Calculated properties

compound, symmetry, functional, mean atomic volume [Å³/atom], experimental value
NH4MnAs3S6, R3, r²SCAN, 18.4, "volume 17.63 Å³/atom (93 K, diffraction)"